Within DFT-r2SCAN, CdNa₂Cs₂P₂ in R3̄m is found to have a formation energy of -0.40 eV/atom.

The S 2p3/2 core level of Ni₂SrS₄ in P2₁/m was studied in DFT-HSE06, where its binding energy from the valence band top equals 160.66 eV.

Within DFT-HSE06, a (0001)-oriented surface of lithium arsenide (Li₃As) in P6₃/mmc (film thickness 11.7 Å) is found to have a calculated smallest direct gap of 1.914 eV.

V4WMo5 in P4/mmm was studied in DFT-r2SCAN, where its resistivity times mean free path along worst axis equals 9.37 ×10⁻¹⁶ Ω m².

A (111)-oriented surface of GaPd in P2₁3 (top layer a half-occupied layer of Ga, then Pd and, on the other side, top layer a half-occupied layer of Ga, then 3 Pd) was studied in DFT-r2SCAN, where its mean surface energy equals 1.38 J/m² and its mean tensile surface stress averaged over directions equals 0.9 N/m.

K3Se2S in P-62m was studied in r2SCAN+rVV10, where its calculated least direct gap equals 1.54 eV.

Within DFT-r2SCAN, YbKSiS₄ in P2₁ (at a temperature of 300 K) is found to have a lattice thermal conductivity within one 100 nm grain (a) of 1.1 W/(m K), a lattice thermal conductivity within one 100 nm grain (b) of 0.90 W/(m K) and a lattice thermal conductivity within one 100 nm grain (c) of 0.45 W/(m K).

ZnNb₂Ti₃ in Cmmm was studied in SG4 (remark: doubtful: it includes the strain energy of another functional's geometry), where its formation energy equals -0.03 eV/atom.

Within DFT-r2SCAN, InAgRhSc in F4̄3m is found to have a reflectance (450 nm) of 47 %, a reflectance (550 nm) of 40 %, a reflectance (633 nm) of 43 % and a reflectance (650 nm) of 45 %.

Within DFT-PBEsol, RuScSrBaO₆ in F4̄3m (remark: not the ground state) is found to have an elastic constant C44 of 81.42 GPa, a largest spin moment on one atom of 1.409 μB, a Poisson's ratio (Hill average) of 0.261, a longitudinal speed of sound in a polycrystal of 6.841 km/s, a transverse speed of sound in a polycrystal of 3.890 km/s and an elastic Debye temperature of 549.5 K.

Within DFT-r2SCAN, AlNi₆Mo in P4/mmm is found to have a width of hyperbolic range of 0.00 eV and a mean interband ε2 from 800 to 2500 nm of 53.

In the lab, LiCrGe2O6 (P21/c) shows an ordered moment of 2.33 μB (for Cr). LiCrGe2O6 in P21/c was studied in r2SCANh, where its spin moment of Cr equals 2.39 μB.

As measured, SiO2 (P42/mnm) has an optical gap of 8.75 eV (single crystal, 290 K, optical absorption threshold). Within DFT-HSE06, silica (SiO₂) in P2₁/c is found to have a calculated smallest direct gap of 7.491 eV.

Within DFT-HSE06, InPtMgSc in F4̄3m is found to have a volume of 18.2 Å³/atom.

Within DFT-PBEsol, Y₆Sr₂SbSe₇ in Fm3̄m (wavelength: 555, thickness: 200) is found to have a yellowness b* of -12, a chroma C* of 12, a share of sunlight that a flat surface absorbs of 54 %, a transmittance of daylight through a film 200 nm thick of 3 %, a width of the hyperbolic range of photon energy of 0.00 eV and a contrast of the reflectance between polarisations at 555 nm of 0 points.

L12 trinickel silicide (-1% (110) biaxial strain) was studied in GFN1-xTB (tight binding), where its volume equals 12.5 Å³/atom.

CaGa₂O₇B₂ in R3̄c was studied in DFT-r2SCAN, where its calculated band gap equals 4.64 eV.

Within DFT-r2SCAN, cesium cadmium phosphate (CsCdPO₄) in P2₁ is found to have a formation energy of -2.20 eV/atom.

Ga₃Co₂Ca in P6/mmm was studied in DFT-r2SCAN, where its volume equals 15.9 Å³/atom.

a-As₀.₃Te₀.₂₆Si₀.₂₄Se₀.₂ was studied in r2SCAN+rVV10 (remark: a learned potential made the glass), where its density equals 4.22 g/cm³.

OsNa₂F₇ in C2/m was studied in DFT-r2SCAN, where its volume equals 16.0 Å³/atom.

sodium aluminum molybdate (NaAlMo₂O₈) in C2/c (at a temperature of 300 K) was studied in DFT-r2SCAN, where its median speed (heat carriers along the worst direction) equals 1.4 km/s and its median lifetime (heat carriers along the worst direction) equals 3.0 ps.

Within r2SCAN+SOC, chromium phosphate (CrPO₄) in Pnma is found to have an orbital moments (spins along c, Cr) of -0.028 μB and an orbital moments (spins along a, Cr) of -0.029 μB.

Within r2SCAN+rVV10, Rb3CaCe3Se8 in R-3m is found to have an electrons per atom (filled shells, Rb 4p) of 6.0, a band centre from the Fermi level (filled shells, Rb 4p) of -11.07 eV, an electrons per atom (filled shells, Ce 5d) of 2.0, an electrons per atom (filled shells, Ce 4f) of 1.0, a band centre from the Fermi level (filled shells, Ce 4f) of -1.01 eV and an electrons per atom (filled shells, Se 4p) of 4.8.